Computed values

| Compound | Space group | Theory | Dimensionless electron–phonon coupling (EPC) strength λ | Percentage of the electron-phonon coupling constant λ from the three lowest branches [%] | Superconducting transition temperature [K] | Superconducting Tc from anisotropic theory [K] | Tc (McMillan) [K] | Tc^AD [K] | experimental value |
|---|---|---|---|---|---|---|---|---|---|
| NiPtSi2 | P21/m | DFT-r2SCAN | 0.43 | 20 | 0.54 | 0.63 | 0.65 | 0.66 | - |
| As7Ca2Ni12 | P-6 | DFT-PBEsol | 0.43 | 17 | 0.41 | 0.42 | 0.48 | 0.49 | - |
| LaIr2Si2 | P4/nmm | DFT-r2SCAN | 0.62 | 39 | 2.4 | 2.6 | 2.8 | 2.9 | superconducting temperature 1.24 K (by heat capacity, on a polycrystal) |
| C15 YIr2 | Fd-3m | PBEsol + SOC | 0.70 | 18 | 3.6 | 4.4 | 3.9 | 4.0 | superconducting temperature 2.18 K |
| AuInN2Ti4 | P-6m2 | PBEsol + SOC | 0.34 | 16 | 0.10 | 0.15 | 0.13 | 0.13 | - |